DFT results

Calculations on TmPdAs in Pnma, no. 62 with r²SCAN with spin–orbit coupling (remark: The undoped crystal's own electrons and holes change the coefficient by 10 μV/K or more up to 10¹⁹ per cm³ at 300 K, up to 10²⁰ at 600 K and up to 10²⁰ at 900 K, and the second set's often at heavier doping and lower temperature too. Those values, of which some even have their sign reversed, hang on the gap, and on giving electrons and holes the same relaxation time. r2SCAN usually makes a gap too narrow. In the DFT code and without spin-orbit coupling, HSE06 gives these bands no gap) yield an undoped conductivity σ divided by scattering time τ at 300 K of 2.5 ×10¹⁸ per Ω m s, an undoped conductivity σ divided by scattering time τ at 600 K of 7.2 ×10¹⁸ per Ω m s and an undoped conductivity σ divided by scattering time τ at 900 K of 12 ×10¹⁸ per Ω m s.
With HSE06, we obtain for CsRb2TiF7 in P4/mbm a calculated bandgap of 5.0 eV.
With r2SCAN, we obtain for Ba2AuGa7 in P4mm an unscreened plasma frequency of 4.29 eV, a Fermi-surface rms average of v_F of 6.98 ×10⁵ m/s, a ρ_0λ product of 19.7 ×10⁻¹⁶ Ω m², a ħω_p,min of 2.88 eV, a maximum plasma energy ħω_p of 4.84 eV and a ρλ product along the best axis of 15.4 ×10⁻¹⁶ Ω m².
Calculations on SrAl2Sn2 in I4/mmm, no. 139 with r2SCAN yield a volume-normalised absorption cross-section of a small spherical particle in water over 400–700 nm of 9.7 μm²/μm³ and a volume-normalised absorption cross-section of a small spherical particle in water over 700–1350 nm of 4.4 μm²/μm³.
With r2SCAN, we obtain for V2AuAl in I4/mmm, no. 139 (remark: The state that began with all its spins parallel has lost its moments, and lies 153 meV per spin above this order in r2SCAN, which is far less than parallel spins do in the model. So its spins don't follow the model, and none of these values can be relied on) a Néel temperature of 892 K, a mean-field critical temperature of 1430 K, a Weiss constant θ of -1720 K, an energy width of the spin-wave spectrum of 488 meV and a fastest spin-wave speed of 140 km s⁻¹.
Calculations on Co2Pd2Pt in Cmcm, no. 63 with r2SCAN (remark: with spin-orbit coupling) yield a signed distance to the hull of all other phases (positive above) of 31 meV/atom.
Calculations on TaBr4F6 in P21/c, no. 14 with r²SCAN+rVV10 yield an average Bader charge of Ta of 3.28 e, an average Bader charge of Br of 0.23 e and an average Bader charge of F of -0.70 e.
With r2SCAN, we obtain for LaGdNi4In2 in Pmm2, no. 25 a resistivity–mean free path product along the worst axis of 22.0 ×10⁻¹⁶ Ω m² and a spin polarization of the current of -8 %.
Calculations on Zr4GaSi in P4/mcc with r2SCAN yield a D(E_F) of 0.77 per eV per atom.
With HSE06 with spin–orbit coupling, we obtain for holes in BaTe2 in Pnma a Seebeck coefficient S at T = 600 K and doping concentration 1e+18 cm⁻³ of 621 μV K⁻¹, a Seebeck coefficient S at T = 600 K and doping concentration 1e+19 cm⁻³ of 446 μV K⁻¹, a Seebeck coefficient S at T = 600 K and doping concentration 1e+20 cm⁻³ of 251 μV K⁻¹ and a Seebeck coefficient S at T = 600 K and doping concentration 1e+21 cm⁻³ of 77 μV K⁻¹.
Calculations on In3WO7 in Cmcm, no. 63 with HSE06 yield a formation energy of -1.7 eV per atom.
Measurements on ZrPt3 (Pm-3m) find a volume of 15.88 Å³/atom (diffraction). Calculations on L12 ZrPt3 in Pm-3m with r²SCAN+rVV10 yield a volume of 16 Å³/atom.
Calculations on largely disordered PtZr on amorphous HfSiO4 with r2SCAN (remark: a learned potential made the glass; this method failed its lab check) yield an effective work function (EWF) of 3.988 eV.
Calculations on Ba2Cd3Sn in Fmmm with r2SCAN yield a magnetic moment of 0.0 μ_B/atom.
With r2SCAN, we obtain for Ti3Au4Al in I4/mmm, no. 139 a magnetic moment of 0.3 μ_B/atom.
With r2SCAN, we obtain for Mn2Ir9Zn in P4/mmm a magnetic moment of 0.0 μ_B/atom.
Calculations on PbMg3Br8 in R-3m, no. 166 with r²SCAN+rVV10 yield a distance to the convex hull of 46 meV/atom, a cohesive energy (E_coh) of 3.20 eV per atom, a mass density of 4.38 g cm⁻³ and a formation energy with SOC of -1.474 eV per atom.
With r²SCAN+rVV10, we obtain for Pm-3m BaSnO3(110) on R-3m BaGeF6(01-12) a work of separation of 0.78 J/m2, a shortest interatomic distance across the interface of 2.20 Å and an interface dipole barrier of 0.14 eV.
Calculations on La2SnO5 in Pbam with r2SCAN yield a distance to the convex hull of 80 meV/atom, a cohesive energy (E_coh) of 6.17 eV per atom, a mass density of 7.26 g cm⁻³ and a formation energy with SOC of -3.003 eV per atom.
Calculations on Ag4AuBi in Pmma, no. 51 with r2SCAN yield an interband ε_2 at 3 eV of 7.3 and an interband ε_2 at 5 eV of 4.0.
With r²SCAN+rVV10, we obtain for C13H13NO3 in P21, no. 4 a volume of 9 Å³/atom.
With r2SCAN, we obtain for Ag3Mg2PtO6 in C2/m, no. 12 (at 600 K) a third-order force as a percentage of the second-order force for classical thermal displacements of 23, a four-phonon percentage of the total scattering rate of heat-carrying phonons of 22 and a percentage contribution of tunneling to thermal conductivity of 4.
Calculations on Co2PtPd in Pmmm, no. 47 with PBEsol yield a lowest optical phonon frequency at Γ (imaginary shown as negative) of 95.93 cm⁻¹.
When unstrained CaSiO3 (wollastonite, P-1) is measured, the refractive index is 1.632 (at 589 nm, single listed value). With HSE06+BSE, we obtain for cubic calcium metasilicate perovskite in Pm-3m, no. 221 (-2.25% biaxial strain in the (001) plane, other dimensions held) a BSE refractive index at 589 nm of 1.937.
Calculations on Zr3WN6 in Cmc21, no. 36 with r2SCAN yield an elastic stiffness constant C44 of 51.2 GPa, an elastic stiffness constant C55 of 61.1 GPa and an elastic stiffness constant C66 of 61.6 GPa.
With r²SCAN+U, we obtain for Mn5SnO8 in I-4m2, no. 119 a magnetic moment of 0.0 μ_B/atom.
Calculations on MnFeAl2 in P4/mmm, no. 123 (-1% biaxial strain in the (100) plane) with HSE06 yield a lowest optical phonon frequency at Γ (imaginary shown as negative) of 137.4 cm⁻¹.
In experiments on CoPt (P4/mmm), the ordered moment is 1.7 μB (for Co, on a powder) and the magnetic anisotropy constant is 4.9 MJ/m³. Calculations on fct CoPt with LDA yield a mean density of states in a window of roughly ±0.4 eV centred on E_F of 1.251 states/eV per atom, a spin polarization around the Fermi energy of -47.20 %, a highest spin moment of any atom of 1.772 μB, a spin-orbit-induced magnetic anisotropy energy (positive for an easy axis) of 0.842 meV/atom, a K_MCA (> 0 for an easy axis) of 10.45 MJ/m³ and an orbital contribution to the magnetic moment of the most magnetic element of 0.096 μB.
With MACE-MPA-0 (machine-learned potential), we obtain for Li2TlSbO4 in I-42m, no. 121 an elastic constant C44 of 8.55 GPa, a Poisson's ratio (Voigt–Reuss–Hill average) of 0.380, a polycrystalline longitudinal elastic wave velocity v_l of 3.618 km s⁻¹, a polycrystalline shear wave velocity of 1.591 km s⁻¹ and a Debye temperature from elastic wave velocities of 216.2 K.
Calculations on PrTeCl in P4/nmm, no. 129 (at 300 K) with r²SCAN+rVV10 yield a frequency ω at which the normalized cumulative κ_L reaches 50% of 68 cm⁻¹ and a frequency ω at which the normalized cumulative κ_L reaches 90% of 182 cm⁻¹.
Calculations on Ba2MnSeO6 in P4/mmm, no. 123 with BEEF-vdW (remark: not the ground state) yield a magnetic moment of 0.3 μ_B/atom.
With r2SCAN, we obtain for Mg4AuZn in I422, no. 97 a Zn quadrupolar coupling constant C_Q (absolute value) of 12.1 MHz and a Zn NQR frequency ν_NQR (highest line) of 3.63 MHz.